Within PET-OMAD-S (machine-learned potential), tetragonal KLiS (space group P4/nmm) is found to have an average linear thermal expansion coefficient at 300 K of 27.63 10⁻⁶/K, an average Grüneisen parameter at 300 K of 1.346, a heat capacity at 300 K under constant pressure of 70.20 J/(mol K) and an entropy (298.15 K) of 88.32 J/(mol K).
Within PET-MAD, harmonic (on a structure that the potential relaxed and DFT didn't), monoclinic HgSSeSr (space group Cm) (element: Sr) is found to have a first phononic band gap edge ratio from a machine-learned interatomic potential (upper/lower, 1 when there is no gap) of 1.08, a ZPE (MLIP) of 24.6 meV per atom, a MLIP vibrational entropy S$_{vib}$ at 298 K of 173.6 J/(mol K), a constant-volume heat capacity C$_{V}$ at 298 K (MLIP, harmonic approximation) of 95.2 J/(mol K) and a MLIP-predicted mean strontium phonon frequency of 110 cm^-1.
orthorhombic IIn (space group Cmcm) (at 4 GPa) was studied in PET-OMAD-S (machine-learned potential), where its minimum optical phonon frequency ω$_{min}$ at the Γ point (imaginary modes negative) equals 34.60 cm^-1, its average linear thermal expansion coefficient at 300 K equals 19.48 10⁻⁶/K, its average Grüneisen parameter at 300 K equals 1.788, its heat capacity at 300 K under constant pressure equals 50.82 J/(mol K) and its entropy (298.15 K) equals 104.62 J/(mol K). Experiment gives IIn (Cmcm) at ambient pressure a linear thermal expansion coefficient of 36 10⁻⁶/K (along b, 298 to 498 K, X-ray diffraction), a heat capacity of 52.7 J/(mol K) (single crystal, 300 K) and a standard entropy of 130 J/(mol K) (298 K).
Within a learned potential, harmonic, on a structure that the potential relaxed and DFT didn't, SrCa2WO6 (space group R3) is found to have a first phononic band gap edge ratio from a machine-learned interatomic potential (upper/lower, 1 when there is no gap) of 1.1, a ZPE (MLIP) of 62.3 meV per atom and a MLIP vibrational entropy S$_{vib}$ at 298 K of 211 J/(mol K).
Within PBEsol, tetragonal CaPb (space group P4/mmm) is found to have an average linear thermal expansion coefficient at 300 K of 24.22 10⁻⁶/K, an average Grüneisen parameter at 300 K of 1.903, a heat capacity at 300 K under constant pressure of 51.34 J/(mol K) and an entropy (298.15 K) of 94.50 J/(mol K). Measurements on CaPb (P4/mmm) find a standard entropy of 80.8 J/(mol K) (298 K).
tetragonal B$_{6}$Fe$_{4}$O$_{13}$ (space group I-42m) was studied in harmonic phonons (r2SCAN+U, with PBEsol+U's Born charges), where its r2SCAN+U top-to-bottom frequency ratio of the first phonon gap (1 if gapless) equals 1, its E$_{ZPE}$ (r²SCAN+U) equals 108.0 meV per atom, its vibrational contribution to the entropy at T = 298 K from r2SCAN with a Hubbard U correction equals 276 J/(mol K) and its harmonic isochoric heat capacity at 298 K from r2SCAN with a Hubbard U correction equals 322 J/(mol K).
tetragonal BaHfN$_{2}$ (space group P4/nmm) was studied in PBEsol, quasi-harmonic to first order, at constant pressure, with the electrons' part, if any, where its PBEsol specific heat at constant pressure at 300 K equals 82.8 J/(mol K).
orthorhombic HfIr$_{8}$Sc (space group Amm2) was studied in PBEsol, quasi-harmonic to first order, at constant pressure, where its PBEsol specific heat at constant pressure at 300 K equals 247 J/(mol K).
β-Si$_{2}$Sr was studied in PBEsol, where its entropy (298.15 K) equals 88.71 J/(mol K).
Within PBEsol, quasi-harmonic to first order, at constant pressure, with the electrons' part, if any, tetragonal Ga$_{2}$Mg$_{5}$Pb (space group I4/mcm) is found to have a PBEsol specific heat at constant pressure at 300 K of 197.6 J/(mol K).
Within PBEsol, SiSn (space group P-6m2) is found to have an entropy (298.15 K) of 63.18 J/(mol K).
Within PBEsol, harmonic, Na6O(SO4)2 (space group Fm-3m) is found to have a PBEsol first phonon gap edge ratio (upper/lower, 1 if gapless) of 1.06, an E$_{ZPE}$ from PBEsol phonons of 72.6 meV per atom, a S$_{vib}$ (298 K, PBEsol) of 371 J/(mol K) and an isochoric heat capacity at T = 298 K from harmonic lattice dynamics (DFT-PBEsol) of 314 J/(mol K).
cubic ILi (space group Fm-3m) (temperature: 300) was studied in self-consistent phonons (a learned potential corrected by r2SCAN+rVV10, on DFT's structure as the potential relaxed it when warm), where its SCPH phonon entropy S$_{ph}$(300 K) from an ML potential with an r²SCAN correction equals 82.4 J/(mol K) and its minimum T with no imaginary phonon modes (SCPH + r²SCAN-corrected MLIP) equals 0.0 K. In the lab, it shows a standard entropy of 86.7 J/(mol K) (cubic, 298 K).
tetragonal AgAsK$_{2}$Se$_{4}$ (space group I-42m) (element: Ag) was studied in PBEsol, harmonic, at constant volume, where its isochoric heat capacity at T = 298 K from harmonic lattice dynamics (DFT-PBEsol) equals 192.0 J/(mol K).
Within r2SCAN+rVV10, harmonic, at constant volume, tetragonal Cd$_{2}$CuGaTe$_{4}$ (space group I-42m) is found to have a lattice specific heat at 298 K in the harmonic approximation (r2SCAN) of 193.6 J/(mol K).
Within r2SCAN, harmonic, orthorhombic BeCN$_{2}$ (space group Cmc2$_{1}$) is found to have an upper-to-lower edge frequency ratio of the lowest phonon band gap (r2SCAN, 1 if no gap) of 1.02, a ZPVE (r²SCAN) of 143.0 meV per atom and a vib. entropy (298 K, r2SCAN) of 26.0 J/(mol K).
tetragonal Mg$_{3}$Se$_{4}$Zn (space group I-42m) was studied in a learned potential, harmonic, on a structure that the potential relaxed and DFT didn't, where its first phononic band gap edge ratio from a machine-learned interatomic potential (upper/lower, 1 when there is no gap) equals 1.08, its ZPE (MLIP) equals 34.6 meV per atom and its MLIP vibrational entropy S$_{vib}$ at 298 K equals 262.4 J/(mol K).
Within PBEsol, harmonic, cubic IrSbTe (space group P2$_{1}$3) is found to have a PBEsol first phonon gap edge ratio (upper/lower, 1 if gapless) of 1, an E$_{ZPE}$ from PBEsol phonons of 28.5 meV per atom, a S$_{vib}$ (298 K, PBEsol) of 103.5 J/(mol K) and an isochoric heat capacity at T = 298 K from harmonic lattice dynamics (DFT-PBEsol) of 71.1 J/(mol K).
211 MAX phase AlCTi$_{2}$ was studied in a learned potential, harmonic, at constant volume, on a structure that the potential relaxed and DFT didn't, where its constant-volume heat capacity C$_{V}$ at 298 K (MLIP, harmonic approximation) equals 77.2 J/(mol K). Measurements on it find a heat capacity of 78 J/(mol K) (ceramic, 298 K).
CoBeB (space group Fdd2) was studied in a learned potential, harmonic, at constant volume, on a structure that the potential relaxed and DFT didn't, where its constant-volume heat capacity C$_{V}$ at 298 K (MLIP, harmonic approximation) equals 53.4 J/(mol K).
Within r2SCAN, harmonic, at constant volume, K2Zn2AlAs3 (space group P3m1) is found to have a lattice specific heat at 298 K in the harmonic approximation (r2SCAN) of 188.8 J/(mol K).
Within a learned potential, harmonic, at constant volume, on a structure that the potential relaxed and DFT didn't, LiPd2H2 (space group I4/mmm) (element: H) is found to have a constant-volume heat capacity C$_{V}$ at 298 K (MLIP, harmonic approximation) of 89.5 J/(mol K).
Within r2SCAN+rVV10, harmonic, cubic antiperovskite Ca$_{3}$NSb is found to have an upper-to-lower edge frequency ratio of the lowest phonon band gap (r2SCAN, 1 if no gap) of 1, a ZPVE (r²SCAN) of 38.7 meV per atom, a vib. entropy (298 K, r2SCAN) of 149.0 J/(mol K) and a lattice specific heat at 298 K in the harmonic approximation (r2SCAN) of 113.0 J/(mol K).
Within a learned potential, harmonic, at constant volume, on a structure that the potential relaxed and DFT didn't, orthorhombic BaBr$_{6}$Ca$_{2}$ (space group Pbcn) is found to have a constant-volume heat capacity C$_{V}$ at 298 K (MLIP, harmonic approximation) of 217.8 J/(mol K).
rock-salt RbI (space group Fm-3m) was studied in PBEsol, where its average linear thermal expansion coefficient at 300 K equals 41.22 10⁻⁶/K, its average Grüneisen parameter at 300 K equals 1.615, its heat capacity at 300 K under constant pressure equals 52.52 J/(mol K) and its entropy (298.15 K) equals 118.20 J/(mol K). As measured, it has a linear thermal expansion coefficient of 41.5 10⁻⁶/K (300 K), a Grüneisen parameter of 1.41 (298.15 K, thermodynamic), a heat capacity of 52.5 J/(mol K) (300 K) and a standard entropy of 118.4 J/(mol K) (B1, 298.15 K).
alpha-Zr (at 1.5 GPa) was studied in PET-OMAD-S (machine-learned potential), where its minimum optical phonon frequency ω$_{min}$ at the Γ point (imaginary modes negative) equals 63.67 cm^-1, its average linear thermal expansion coefficient at 300 K equals 5.715 10⁻⁶/K, its average Grüneisen parameter at 300 K equals 0.868, its heat capacity at 300 K under constant pressure equals 24.21 J/(mol K) and its entropy (298.15 K) equals 38.94 J/(mol K). As measured, Zr (P63/mmc) at ambient pressure has a heat capacity of 26.4 J/(mol K). As measured, Zr (hexagonal, P63/mmc) at ambient pressure has a Grüneisen parameter of 0.92. As measured, Zr (α (hexagonal), P63/mmc) at ambient pressure has a linear thermal expansion coefficient of 5.8 10⁻⁶/K. As measured, Zr (α, hcp, P63/mmc) at ambient pressure has a standard entropy of 38.869 J/(mol K) (298.15 K).
rock-salt CNb (space group Fm-3m) (at: L) was studied in r2SCAN, harmonic, where its upper-to-lower edge frequency ratio of the lowest phonon band gap (r2SCAN, 1 if no gap) equals 2.17, its ZPVE (r²SCAN) equals 69.8 meV per atom, its vib. entropy (298 K, r2SCAN) equals 36.4 J/(mol K) and its frequency of the lowest-lying L-point phonon mode with the r²SCAN functional (negative if unstable) equals 87 cm^-1. Measurements on it find a standard entropy of 8.9 cal/(mol K) (298 K).
trigonal B$_{4}$Lu$_{3}$Mg$_{2}$Y (space group P-3m1) (element: Y) was studied in PBEsol, harmonic, at constant volume, where its isochoric heat capacity at T = 298 K from harmonic lattice dynamics (DFT-PBEsol) equals 202 J/(mol K).
tetragonal NiPdSb$_{2}$Sc$_{2}$ (space group P-4m2) was studied in PET-OMAD-S (machine-learned potential), where its average linear thermal expansion coefficient at 300 K equals 10.03 10⁻⁶/K, its average Grüneisen parameter at 300 K equals 1.579, its heat capacity at 300 K under constant pressure equals 143.04 J/(mol K) and its entropy (298.15 K) equals 196.02 J/(mol K).
WRuSi (space group F-43m) was studied in PET-OMAD-S (machine-learned potential), where its minimum optical phonon frequency ω$_{min}$ at the Γ point (imaginary modes negative) equals 207.5 cm^-1, its average linear thermal expansion coefficient at 300 K equals 6.854 10⁻⁶/K, its average Grüneisen parameter at 300 K equals 2.059, its heat capacity at 300 K under constant pressure equals 68.58 J/(mol K) and its entropy (298.15 K) equals 82.80 J/(mol K).
Within PBEsol+DMFT at 600 K with a fixed double counting, cubic NiS$_{4}$V$_{2}$ (space group Fd-3m) (double counting: fixed, kelvin: 600) is found to have a smaller of the magnetic-ion shares of the valence and conduction band edge states in DMFT, taken as 0 when no gap exists or a wide band sets it of 0.0 % and an electronic heat capacity coefficient by DMFT of 32.9 mJ/(mol K²).
Within a learned potential, harmonic, on a structure that the potential relaxed and DFT didn't, orthorhombic AgO$_{4}$Re (space group Pnma) is found to have a first phononic band gap edge ratio from a machine-learned interatomic potential (upper/lower, 1 when there is no gap) of 1.6, a ZPE (MLIP) of 63.9 meV per atom and a MLIP vibrational entropy S$_{vib}$ at 298 K of 177.6 J/(mol K). Measurements on AgO4Re (I41/a) find a standard entropy of 36.6 cal/(mol K) (298 K).